DFT results

We ran r²SCAN on LaAl4 (space group I4/mmm) (on the lattice of SrAl4) and found that its density of states within about 0.2 eV of the Fermi energy is 0.496 states/eV per atom.
We ran r²SCAN on NaGaSi2O6 (space group C2/c) and found that its mass per unit volume is 3.89 g/cc, its energy above the convex hull of competing phases is -20 meV/atom and its E_coh per atom is 5.72 eV/atom.
When anti-rutile NTi2 (+1.2% biaxial strain in the (001) plane) is calculated with GGA-PBE, the theoretical E_gap is 0.00 eV.
When KP3Sn4 (space group R-3m) is calculated with HSE06, the theoretical E_gap is 0.00 eV.
When Ba2FeO6Os (space group Fm-3m) is calculated with GGA-PBE, the ΔHf is -1.90 eV/atom.
When Au2Cl6Re (space group Fm-3m) is calculated with r²SCAN, the ΔHf is -0.25 eV/atom.
When S2ScY (space group R-3m) is calculated with r²SCAN, the theoretical E_gap is 0.00 eV.
When As2EuTh2 (space group R-3m) is calculated with r²SCAN (remark: the magnetic order is undecided), the maximum atomic magnetic moment μ_max is 6.73 μB, the saturation magnetization is 0.00 T, the absolute value of the spin polarization at EF is 0.0 % and the FM stabilisation energy against the most favourable competing order is -2 meV per magnetic atom.
When NNbTi (space group P3m1) is calculated with PET-OMat-S (machine-learned potential), the bulk elastic modulus is 204 GPa.
When BrKO3 (space group R3m) (+1.2% biaxial strain in the (0001) plane) is calculated with r²SCAN, the unit-cell parameter a is 6.027 Å, the mass per unit volume is 3.272 g/cc, the average nearest-neighbor distance is 1.919 Å, the smallest first-neighbour distance of potassium is 2.899 Å, the maximum distance from K to its first-shell neighbors is 3.072 Å and the strain along the (0001) plane normal is -1.370 %. In experiments on unstrained BrKO3 (R3m), a = 6.01, c = 8.162 Å (295 K, powder X-ray diffraction) and the density is 3270 kg/m³ (291 K).
We ran r2SCAN+rVV10 on BaP2O6 (space group P21/c) and found that its magnetic moment is 0.00 μ_B/atom.
When F6PbTh (space group Pmc21) is calculated with r2SCAN+rVV10, the ΔHf is -3.78 eV/atom.
We ran r²SCAN on CsFO2Se (space group Cm) and found that its mass per unit volume is 4.30 g/cc and its E_coh per atom is 3.63 eV/atom.
We ran r²SCAN on Ni3PbS2Sb (space group R-3m) and found that its mass per unit volume is 7.63 g/cc, its energy above the convex hull of competing phases is 70 meV/atom, its E_coh per atom is 3.95 eV/atom and its total DOS at the Fermi energy is 0.38 per eV per atom.
We ran r2SCAN+rVV10 on Ra3S5Ti (space group I4/mcm) and found that its mass per unit volume is 5.59 g/cc, its energy above the convex hull of competing phases is -14 meV/atom and its E_coh per atom is 4.97 eV/atom.
We ran r2SCAN+rVV10 on BNaO12Si5 (space group P21) and found that its magnetic moment is 0.00 μ_B/atom.
We ran GGA-PBEsol on ZB InP (remark: without LO-TO splitting) and found that its highest phonon wavenumber at q = 0 (without LO–TO splitting) is 296 cm^-1. Experimentally, InP (F-43m) has a highest zone-centre phonon of 308.2 cm⁻¹ (zincblende, 4.2 K, quoted from earlier work).
When Cl6HfHg2 (space group C2/m) is calculated with HSE06+D3, the theoretical E_gap is 3.30 eV.
When BeIr2SiU (space group P4/nmm) is calculated with r²SCAN, the ΔHf is -0.84 eV/atom.
We ran Boltzmann equation in PET-MAD, on a structure that the potential relaxed and DFT didn't on LuSbO4 (space group P2/c) (temperature: 300) and found that its wave-like tunneling fraction of κL at room temperature from the Boltzmann transport equation with a machine learning potential is 3 %, its 4-phonon scattering normalised by total scattering for heat-transporting modes at room temperature (phonon Boltzmann equation, MLFF) is 4 % and its thermal-conductivity-weighted median phonon mean free path at room temperature from the BTE with a machine-learning interatomic potential is 41.5 nm.
When In2S3 (space group R-3c) is calculated with GGA-PBE (remark: doubtful: the gap is so narrow that the bands may be crossed or inverted), the theoretical Eg (direct) is 0.353 eV. When In2S3 (β, I41/amd) is measured, the smallest direct gap is 2.0 eV (300 K, optical).
When GeMnO3 (space group R3c) (double counting: following, kelvin: 600) is calculated with PBEsol+DMFT at 600 K, paramagnetic, the theoretical energy gap of the paramagnetic state from dynamical mean-field theory is 2.7 eV, the maximum persistent local moment μ_loc (one Cartesian component, paramagnetic DMFT) is 4.9 μB and the largest unscreened (instantaneous) local moment along one axis within DMFT is 4.87 μB.
We ran LDA on In2GaAlSb4 (space group P-42m) (remark: without LO-TO splitting) and found that its highest phonon wavenumber at q = 0 (without LO–TO splitting) is 305 cm^-1.
When InN6Sc5 (space group C2/m) is calculated with rSCAN, the harmonic average of the effective mass of holes over crystal directions is 0.413 m0.
When NaO3V (space group R-3) is calculated with GGA-PBEsol, the theoretical smallest valence-to-conduction band separation at the same k-point is 2.63 eV. Experiment gives NaO3V (C2/c) a band gap of 3.1 eV (powder, 295 K, diffuse reflectance).
We ran r2SCAN+rVV10 on BaSrNH (space group R3m) and found that its orientation-averaged dn/dp is 23.76 10⁻³ per GPa, its highest photoelastic stress coefficient is 41.79 per TPa, its highest AO figure of merit for longitudinal acoustic waves is 40.2 10⁻¹⁵ s³/kg and its max. Brillouin FOM (n⁷p²/ρv) is 2253 10⁻⁹ m² s/kg.
When Al2H2Sr (space group P-3m1) is calculated with r²SCAN, the shear elastic modulus is 39.8 GPa and the modulus of elasticity is 92 GPa.
We ran GGA-PBEsol on AlBaSi (space group P-6m2) and found that its density of states within about 0.2 eV of the Fermi energy is 0.583 states/eV per atom, its average electron speed at the Fermi level is 4.142 10⁵ m/s, its polycrystalline shear modulus in the Voigt-Reuss-Hill approximation is 39.11 GPa, its E_VRH is 93.69 GPa, its elastic stiffness constant C11 is 120.2 GPa and its elastic stiffness constant C12 is 35.12 GPa.
We ran MACE-MPA-0 (machine-learned potential) on AlAs3GaIn (space group P3m1) and found that its minimum optical phonon frequency ω_min at the Γ point (imaginary modes negative) is 44.77 cm^-1.
We ran GGA-PBEsol on cubic BaO3Sn (started as Amm2) and found that its theoretical E_gap is 0.69 eV. Experimentally, it has a band gap of 2.99 eV (cubic perovskite, single crystal, 297 K, indirect, optical transmission).
We ran r²SCAN on NaMnTiF6 (space group P312) and found that its mass per unit volume is 3.29 g/cc, its energy above the convex hull of competing phases is 40 meV/atom and its E_coh per atom is 4.82 eV/atom.
We ran r2SCAN+rVV10 on Br4S (space group I-43m) and found that its magnetic moment is 0.00 μ_B/atom.